formula	space group	case	method	result	expt.
MgPt	P2_13, no. 198	-	r²SCAN	DOS near EF (about ±0.2 eV) 0.357 states/eV per atom	-
CaMgSn2O6	R3	temperature: 300, carriers: electrons, doping: 19	AMSET in r²SCAN with spin-orbit coupling	AMSET electron drift mobility at T = 300 K 156 cm²/(V s); S (AMSET, ne = 10¹⁹ cm⁻³, T = 300 K) -139 μV/K; maximum n-type power factor at 300 K (AMSET) 3.6 μW/(cm K²)	-
YSrS2	Fd-3m, no. 227	-	r²SCAN	width of the transparency window above the lowest plasmon 1.86 eV; energy width of the hyperbolic regime 0.00 eV; C* value in CIELAB colour space 55; L* 44; a* 46; color coordinate b* 30	-
wurtzite CoO	P6_3mc, no. 186	-	r²SCAN+U	maximum on-site magnetic moment 2.46 μB; volume magnetization μ0M 0.00 T; energy change from FM to the most stable non-FM ordering -55.7 meV per magnetic atom	CoO (rock salt, Fm-3m): ordered moment 3.8 μB (for Co)
FeAsTe	P21/c	no spin	r²SCAN	shear modulus of elasticity 99 GPa; Young's modulus (Y) 232 GPa	-
cubic BAs	-	+1.6% biaxial strain in the (111) plane, other dimensions held	PBE0	computed energy gap 2.5 eV	unstrained BAs (zincblende, F-43m): band gap 1.82 eV
TlCuHfS3	Cmcm	-	r²SCAN	r2SCAN high-frequency relative permittivity 8.73	-
MgCd2Zn3O6	C2	-	AM05	harmonic mean of the directional hole effective masses 0.410 m_0	-
Mg2Ru3TaO12	I41md	-	r²SCAN	D_calc 6.15 g/cm3; decomposition energy ΔEd (compound minus competing phases) 60 meV atom⁻¹; cohesive energy Ec 5.45 eV/atom	-
ordered RbI0.75Br0.25	Pm-3m, no. 221	-	PET-OMAD-S (machine-learned potential)	G_VRH 5.23 GPa; Young's modulus (Voigt–Reuss–Hill average) 13.45 GPa; maximum zone-centre vibrational frequency of the computational cell 81.70 cm^-1; mixing enthalpy with respect to Fm-3m RbI and Fm-3m RbBr 10.50 meV atom⁻¹; νH 0.285; longitudinal wave velocity of the polycrystalline aggregate 2.207 km/s	-
NiCaAsH	P4/nmm, no. 129	-	r²SCAN	D_calc 4.83 g/cm3; decomposition energy ΔEd (compound minus competing phases) -3 meV atom⁻¹; cohesive energy Ec 3.72 eV/atom; DOS(EF) 0.44 per eV per atom	-
chalcopyrite AgGaSe2	I-42d	-	DD-r²SCANH with spin-orbit coupling	computed energy gap 1.5 eV	band gap 1.8 eV (powder, optical band gap)
Na2CN	R3m	-	r²SCAN+rVV10, from the optical spectrum	plasma frequency of the conduction electrons 2.76 eV	-
In2GaAlAs4	P-42m	-	GGA-PBEsol	D_calc 5.122 g/cm3; ⟨dNN⟩ 2.512 Å; unit cell dimension a 5.868 Å; lattice parameter c 5.893 Å; avg. NN distance at the As site (4 neighbors) 2.547 Å	-
CdCs3I5	I4/mcm, no. 140	-	r²SCAN+rVV10	ΔEf -1.5 eV/atom	-
AsTeI	P3m1, no. 156	-	r²SCAN+D4, averaged at 300 K	average effective mass of holes 0.62 m_0	-